Simulation summary

Formula  Symmetry  System  measured  Functional  Remark  Result
VMo2PtTe8  P2/m  -  -  optB88-vdW  -  net magnetization 0.1 μB per atom
CdF$_8$MoNa$_2$  C2/m, No. 12  -  -  r²SCAN+U shifted to the HSE06 gap  -  589 nm refractive index along an indicatrix axis inclined at 19° to a 1.49; refractive index at 20° from [001] at a wavelength of 589 nm 1.54; RI at 589 nm (along b) 1.56
F-43m BAs(110) on F-43m BeS(110)  -  -  -  r²SCAN+rVV10 with dielectric-dependent hybrid r²SCAN band edges  -  hole barrier from BAs into BeS 2.88 eV
wadeite (K$_2$O$_9$Si$_3$Zr)  -  P$_\text{Si}$ defect, growth conditions most conducive to defect formation  -  r²SCAN with HSE06 band edges  further charges may be stable  formation energy with the Fermi level at midgap -0.20 eV
BaSn$_5$Te$_6$  C2/m, No. 12  -  -  r²SCAN+rVV10  -  band-gap shift per unit pressure -63.6 meV/GPa; computed derivative of the band gap with respect to ln V 2.60 eV; computed rate of change of the minimum vertical gap with the natural logarithm of volume 2.60 eV; B 40.9 GPa
CuIn$_2$  P4/nmm, No. 129  -  -  mBEEF  doubtful  average DOS within approximately ±0.2 eV of the Fermi level 0.358 states/eV per atom
AlNi$_6$Ta  P6$_3$/mmc, No. 194  -  -  r2SCAN meta-GGA  -  g(E$_F$) 0.15 per eV per atom
CuRhSnTi  F$\bar{4}$3m, No. 216  Hf$_\text{Ti}$ defect, 1 in every 8 substituted  -  r2SCAN meta-GGA  -  substitution energy -0.1 eV
ScInAl2N4  I-4  -  -  PET-OMAD-S (machine-learned potential)  -  formation energy -1.1 eV atom⁻¹
CaInNSr$_2$  P4/mmm, No. 123  -  -  r²SCAN+rVV10  -  mean Bader effective charge Q$_B$ of Sr 1.31 e; mean Bader effective charge Q$_B$ of Ca 1.34 e; mean Bader effective charge Q$_B$ of In -1.92 e; mean Bader effective charge Q$_B$ of N -2.03 e
rhombohedral Al$_2$O$_3$(01$\bar{1}$2) on top of BAs(110)  -  -  -  r²SCAN+rVV10 with HSE06 band edges  -  hole barrier from Al$_2$O$_3$ into BAs -4.54 eV; electron barrier from BAs into Al$_2$O$_3$ 1.90 eV
Pt2In3  -  (0001) film, about 11 Å thick, with Ga for the outermost In  -  OFR2  -  average DOS within approximately ±0.2 eV of the Fermi level 0.335 states/eV per atom
Ir$_8$MgY$_3$  R3m, No. 160  -  -  r2SCAN meta-GGA  -  interband contribution to ε$_2$ at 0.5 eV 81; interband contribution to ε$_2$ at 0.75 eV 77; interband contribution to ε$_2$ at 1 eV 59; interband contribution to ε$_2$ at 1.25 eV 50; interband contribution to ε$_2$ at 1.5 eV 43; interband contribution to ε$_2$ at 2 eV 38
AcAg$_4$Cd$_2$  I4/mmm, No. 139  -  -  r2SCAN meta-GGA  -  mean Bader effective charge Q$_B$ of Ac 1.68 e; mean Bader effective charge Q$_B$ of Ag -0.48 e; mean Bader effective charge Q$_B$ of Cd 0.12 e
Ca$_2$Na$_3$O$_6$Ta  Fddd, No. 70  -  -  r2SCAN meta-GGA  -  vibrational free energy F$_{vib}$ at T = 50 K 58 meV/atom; vibrational free energy F$_{vib}$ at T = 100 K 57 meV/atom; vibrational free energy F$_{vib}$ at T = 200 K 48 meV/atom; vibrational free energy F$_{vib}$ at T = 298 K 31 meV/atom; vibrational free energy F$_{vib}$ at T = 600 K -59 meV/atom; vibrational free energy F$_{vib}$ at T = 1000 K -235 meV/atom
C$_4$Ge$_3$Ti  P3m1, No. 156  -  -  DFT (PBEsol)  -  directional harmonic mean hole mass ⟨1/m$_h$*⟩⁻¹ 0.520 m₀; G$_{VRH}$ 98.41 GPa; E$_{Hill}$ 249.3 GPa; elastic constant C$_{11}$ 357.0 GPa; elastic constant C$_{12}$ 101.1 GPa
CsCrP2O2Se4S  C2  -  -  r²SCAN+rVV10  -  energy offset ΔE to the next same-spin valence band 0.33 eV
Cs2Zn(CO3)2  R-3m  -  -  r²SCAN+rVV10  -  m*$_{DOS}$ (electrons) 0.93 m₀; conduction-band effective DOS at 300 K 2.3e+19 cm^-3; energy separation between the two lowest conduction bands 0.89 eV; hole effective mass m$_p$* 2.3 m₀; m$_{dh}$* 4.1 m₀; valence-band effective DOS at 300 K 2.1e+20 cm^-3
AlAu$_2$InTe$_4$  I222, No. 23  temperature: 600, bands: hse06, carriers: holes, doping: 19  -  r²SCAN's bands fitted to HSE06's (with spin-orbit coupling)  -  band gap used in the calculation (HSE06 with spin-orbit coupling) 1.56 eV
SSe$_2$Sn$_5$Te$_2$  R$\bar{3}$m, No. 166  -  -  PET-OMat-S (machine-learned potential)  -  formation energy -0.4 eV atom⁻¹
CuTi$_2$  Cmcm, No. 63  -  -  r2SCAN meta-GGA  -  resistivity–mean free path product along the worst axis 28.0 ×10⁻¹⁶ Ω m²
BaCoInO4  I4/mcm  -  -  r²SCAN+U  the magnetic order is undecided  largest local moment 1.71 Bohr magnetons; saturation magnetisation μ_0M_s 0.00 T; min(E$_{non}$-FM) − E$_{FM}$ 0.0 meV per magnetic atom
a-TeO (atomic ratio Te:O = 33.3:66.7)  -  F$_\text{i}$ defect, average over sites, Fermi level at the valence band maximum, referenced to the F$_2$ molecule  -  HSE06 hybrid DFT  this method failed its lab check; a learned potential made the glass  defect formation energy (q = 0) -1.18 eV; defect formation energy (q = -1) -0.39 eV
Al$_3$InSb$_4$  P$\bar{4}$3m, No. 215  -  -  DD-RSH-CAM with spin-orbit coupling  -  computed DD-RSH-CAM minimum direct gap minus fundamental gap 0.00 eV
Hf4NiBi2  I4/mcm  -  -  r2SCAN meta-GGA  -  atomic volume 22 Å3/atom
Hf2FeCo  P4/mmm  -  -  r2SCAN meta-GGA  -  atomic volume 16 Å3/atom
Fe$_2$Na$_{14}$O$_9$  P$\bar{1}$, No. 2  -  -  r²SCAN+U  -  saturation magnetisation μ_0M_s 0.27 T
BiSTe  C2/m, No. 12  [010] axis strained uniaxially by +1.2%  -  DFT (PBEsol)  doubtful  largest S–ligand distance in the first coordination shell 2.990 angstrom
Mg3V7Si5O20  C2/m  (001) surface  -  r²SCAN+U  -  surface IP 3.9 eV
AsLaTe  Pnma, No. 62  -  volume 28.05 Å³/atom (153 K, diffraction)  r²SCAN+rVV10  -  atomic volume 28 Å3/atom
Ba$_2$Se$_4$Ti  P2$_1$/m, No. 11  conduction-band electrons  -  r²SCAN+SOC  -  peak τ-scaled power factor σS²/τ at 300 K 7.3 ×10¹⁰ W/(m K² s); peak τ-scaled power factor σS²/τ at 600 K 11 ×10¹⁰ W/(m K² s); peak τ-scaled power factor σS²/τ at 900 K 13 ×10¹⁰ W/(m K² s)
BaCuLuSe$_3$  Cmcm, No. 63  -  -  r²SCAN+rVV10  -  copper 3d band centre (filled states only, valence band top at zero) -1.96 eV; per-atom electron population of the occupied Se(4p) states 5.0; selenium 4p band centre (filled states only, valence band top at zero) -2.91 eV